{"formula": "NbSn", "sg": "#139", "xc": "PBEsol+DMFT", "electronic heat capacity coefficient γ [mJ/(mol K²)]": 4.324}
{"formula": "Sr3PtGa3", "sg": "#12", "xc": "DFT (r2SCAN)", "energy above hull [meV/atom]": 39, "cohesive energy [eV/atom]": 3.45, "states at Fermi level [per eV per atom]": 0.48, "unenhanced Sommerfeld coefficient [mJ/(mol K²)]": 7.84, "density [g/cm³]": 5.78, "formation energy with spin-orbit coupling [eV/atom]": -0.640}
{"formula": "NaYbMnS3", "sg": "P21/m", "xc": "DFT (r2SCAN)", "energy above hull [meV/atom]": 95, "cohesive energy [eV/atom]": 4.10, "states at Fermi level [per eV per atom]": 0.81, "unenhanced Sommerfeld coefficient [mJ/(mol K²)]": 11.52, "density [g/cm³]": 4.60, "formation energy with spin-orbit coupling [eV/atom]": -1.584}
{"formula": "Tl4V2O7", "sg": "#164", "xc": "DFT (r2SCAN)", "isochoric heat capacity (50 K) [J/(mol K)]": 120, "isochoric heat capacity (100 K) [J/(mol K)]": 176, "isochoric heat capacity (200 K) [J/(mol K)]": 234, "isochoric heat capacity (298 K) [J/(mol K)]": 264, "isochoric heat capacity (600 K) [J/(mol K)]": 303, "isochoric heat capacity (1000 K) [J/(mol K)]": 316}
{"formula": "La3PtSe2", "sg": "Immm", "xc": "r2SCAN+rVV10", "energy above hull [meV/atom]": 45, "cohesive energy [eV/atom]": 5.92, "states at Fermi level [per eV per atom]": 0.82, "unenhanced Sommerfeld coefficient [mJ/(mol K²)]": 11.64, "density [g/cm³]": 7.50, "formation energy with spin-orbit coupling [eV/atom]": -1.878}
{"formula": "BaHgIn3", "sg": "#107", "xc": "DFT (r2SCAN)", "energy above hull [meV/atom]": 0.0, "cohesive energy [eV/atom]": 2.45, "states at Fermi level [per eV per atom]": 0.38, "unenhanced Sommerfeld coefficient [mJ/(mol K²)]": 4.40, "density [g/cm³]": 7.70, "formation energy with spin-orbit coupling [eV/atom]": -0.537}
{"formula": "Pt2Ga2Te5", "sg": "#12", "xc": "PET-MAD, harmonic, at constant volume, on a structure that the potential relaxed and DFT didn't", "harmonic heat capacity at 298 K by a learned potential [J/(mol K)]": 216.9}
{"formula": "PdSnS2", "sg": "#166", "xc": "PBEsol+DMFT", "electronic heat capacity coefficient γ [mJ/(mol K²)]": 6.604}
{"formula": "TaW3", "sg": "Immm", "xc": "DFT (r2SCAN)", "isochoric heat capacity (50 K) [J/(mol K)]": 23.6, "isochoric heat capacity (100 K) [J/(mol K)]": 64.4, "isochoric heat capacity (200 K) [J/(mol K)]": 88.8, "isochoric heat capacity (298 K) [J/(mol K)]": 94.4, "isochoric heat capacity (600 K) [J/(mol K)]": 98.4, "isochoric heat capacity (1000 K) [J/(mol K)]": 99.2}
{"formula": "HgCdTe2", "sg": "#8", "xc": "r2SCAN+rVV10", "isochoric heat capacity (50 K) [J/(mol K)]": 57.6, "isochoric heat capacity (100 K) [J/(mol K)]": 84.0, "isochoric heat capacity (200 K) [J/(mol K)]": 95.2, "isochoric heat capacity (298 K) [J/(mol K)]": 97.6, "isochoric heat capacity (600 K) [J/(mol K)]": 99.2, "isochoric heat capacity (1000 K) [J/(mol K)]": 99.6}
{"formula": "BaCu2Bi2", "sg": "#129", "xc": "r2SCAN+rVV10", "energy above hull [meV/atom]": 92, "cohesive energy [eV/atom]": 3.52, "states at Fermi level [per eV per atom]": 0.31, "unenhanced Sommerfeld coefficient [mJ/(mol K²)]": 3.70, "density [g/cm³]": 9.01, "formation energy with spin-orbit coupling [eV/atom]": -0.377}
{"formula": "Fe14AlGe", "sg": "Cmmm", "xc": "DFT (r2SCAN)", "energy above hull [meV/atom]": 30, "cohesive energy [eV/atom]": 4.60, "states at Fermi level [per eV per atom]": 0.53, "unenhanced Sommerfeld coefficient [mJ/(mol K²)]": 20.0, "density [g/cm³]": 7.66}
{"formula": "YGe2", "sg": "#65", "xc": "DFT (r2SCAN)", "energy above hull [meV/atom]": 75, "cohesive energy [eV/atom]": 4.57, "states at Fermi level [per eV per atom]": 0.28, "unenhanced Sommerfeld coefficient [mJ/(mol K²)]": 1.98, "density [g/cm³]": 6.07}
{"formula": "Cu3RuS4", "sg": "I-42m", "xc": "DFT (r2SCAN)", "energy above hull [meV/atom]": 93, "cohesive energy [eV/atom]": 4.06, "states at Fermi level [per eV per atom]": 0.38, "unenhanced Sommerfeld coefficient [mJ/(mol K²)]": 7.12, "density [g/cm³]": 4.96}
{"formula": "MoAu5", "sg": "#189", "case": "+1% (0001) biaxial strain", "xc": "PBEsol+DMFT", "electronic heat capacity coefficient γ [mJ/(mol K²)]": 21.762}
{"formula": "BaAgAuGeS4", "sg": "#5", "xc": "r2SCAN+rVV10", "isochoric heat capacity (50 K) [J/(mol K)]": 76.0, "isochoric heat capacity (100 K) [J/(mol K)]": 124.0, "isochoric heat capacity (200 K) [J/(mol K)]": 168.8, "isochoric heat capacity (298 K) [J/(mol K)]": 184.0, "isochoric heat capacity (600 K) [J/(mol K)]": 195.2, "isochoric heat capacity (1000 K) [J/(mol K)]": 197.6}
{"formula": "NiPt2Cu", "sg": "#47", "xc": "PBEsol+DMFT", "electronic heat capacity coefficient γ [mJ/(mol K²)]": 27.404}
{"formula": "Sc3Ir2Ga9", "sg": "Immm", "xc": "DFT (r2SCAN)", "energy above hull [meV/atom]": 51, "cohesive energy [eV/atom]": 4.32, "states at Fermi level [per eV per atom]": 0.25, "unenhanced Sommerfeld coefficient [mJ/(mol K²)]": 8.4, "density [g/cm³]": 8.29, "formation energy with spin-orbit coupling [eV/atom]": -0.613}
{"formula": "HoNiAl", "sg": "#189", "xc": "DFT (r2SCAN)", "energy above hull [meV/atom]": 7, "states at Fermi level [per eV per atom]": 0.76, "unenhanced Sommerfeld coefficient [mJ/(mol K²)]": 5.37, "density [g/cm³]": 7.87}
{"formula": "Ca2SnAs2", "sg": "#127", "xc": "r2SCAN+rVV10", "energy above hull [meV/atom]": 131, "cohesive energy [eV/atom]": 3.72, "states at Fermi level [per eV per atom]": 0.60, "unenhanced Sommerfeld coefficient [mJ/(mol K²)]": 7.10, "density [g/cm³]": 4.77, "formation energy with spin-orbit coupling [eV/atom]": -0.915}
{"formula": "MgPd3H", "sg": "Pm-3m", "xc": "DFT (r2SCAN)", "energy above hull [meV/atom]": 0.0, "cohesive energy [eV/atom]": 3.72, "states at Fermi level [per eV per atom]": 0.65, "unenhanced Sommerfeld coefficient [mJ/(mol K²)]": 7.60, "density [g/cm³]": 9.01}
{"formula": "SrRuO3", "sg": "#74", "measured": "SrRuO3 (Pnma): Sommerfeld coefficient 33 mJ/(mol K²)", "xc": "PBEsol+DMFT", "electronic heat capacity coefficient γ [mJ/(mol K²)]": 38.540}
{"formula": "TiW", "sg": "#38", "xc": "DFT (r2SCAN)", "isochoric heat capacity (50 K) [J/(mol K)]": 11.8, "isochoric heat capacity (100 K) [J/(mol K)]": 30.4, "isochoric heat capacity (200 K) [J/(mol K)]": 43.4, "isochoric heat capacity (298 K) [J/(mol K)]": 46.8, "isochoric heat capacity (600 K) [J/(mol K)]": 49.0, "isochoric heat capacity (1000 K) [J/(mol K)]": 49.6}
{"formula": "FeB-type TiSi", "sg": "Pnma", "measured": "density 4.34 g/cm³ (FeB type)", "xc": "DFT (r2SCAN)", "energy above hull [meV/atom]": 0.0, "cohesive energy [eV/atom]": 5.47, "states at Fermi level [per eV per atom]": 0.24, "unenhanced Sommerfeld coefficient [mJ/(mol K²)]": 1.16, "density [g/cm³]": 4.28}
{"formula": "La2PdSi3", "sg": "#191", "xc": "DFT (r2SCAN)", "energy above hull [meV/atom]": 0.0, "cohesive energy [eV/atom]": 5.31, "states at Fermi level [per eV per atom]": 0.52, "unenhanced Sommerfeld coefficient [mJ/(mol K²)]": 7.38, "density [g/cm³]": 5.88}
{"formula": "Ca6Zn2O", "sg": "#14", "xc": "DFT (r2SCAN)", "energy above hull [meV/atom]": 64, "cohesive energy [eV/atom]": 2.80, "states at Fermi level [per eV per atom]": 0.67, "unenhanced Sommerfeld coefficient [mJ/(mol K²)]": 14.13, "density [g/cm³]": 2.61}
{"formula": "LaPtIn", "sg": "#189", "measured": "Sommerfeld coefficient 7.35 mJ/(mol K²) (at a low temperature, from the heat capacity, on a polycrystal)", "xc": "DFT (r2SCAN)", "energy above hull [meV/atom]": 0.0, "cohesive energy [eV/atom]": 5.11, "states at Fermi level [per eV per atom]": 0.79, "unenhanced Sommerfeld coefficient [mJ/(mol K²)]": 5.58, "density [g/cm³]": 10.35, "formation energy with spin-orbit coupling [eV/atom]": -1.089}
{"formula": "LaAgSbO", "sg": "#129", "xc": "DFT (r2SCAN)", "energy above hull [meV/atom]": 34, "cohesive energy [eV/atom]": 4.87, "states at Fermi level [per eV per atom]": 0.26, "unenhanced Sommerfeld coefficient [mJ/(mol K²)]": 2.48, "density [g/cm³]": 7.13, "formation energy with spin-orbit coupling [eV/atom]": -1.827}
{"formula": "CuAu4Zn3", "sg": "I4/mmm", "xc": "DFT (r2SCAN)", "energy above hull [meV/atom]": 4, "cohesive energy [eV/atom]": 2.94, "states at Fermi level [per eV per atom]": 0.26, "unenhanced Sommerfeld coefficient [mJ/(mol K²)]": 4.88, "density [g/cm³]": 14.19, "formation energy with spin-orbit coupling [eV/atom]": -0.196}
{"formula": "Co2AgCuAl6", "sg": "P3m1", "case": "at 12 GPa", "xc": "PBEsol+DMFT", "electronic heat capacity coefficient γ [mJ/(mol K²)]": 9.28}
{"formula": "Ir2PtNi", "sg": "#119", "case": "(001)-plane biaxial strain: +1.5%, cell clamped out of plane", "xc": "PBEsol+DMFT", "electronic heat capacity coefficient γ [mJ/(mol K²)]": 15.752}
{"formula": "DyScSb", "sg": "#129", "xc": "r2SCAN+rVV10", "energy above hull [meV/atom]": 0.0, "states at Fermi level [per eV per atom]": 0.63, "unenhanced Sommerfeld coefficient [mJ/(mol K²)]": 4.44, "density [g/cm³]": 7.23, "net moment without 4f moments [μB per formula unit]": 0.33, "formation energy with spin-orbit coupling [eV/atom]": -1.020}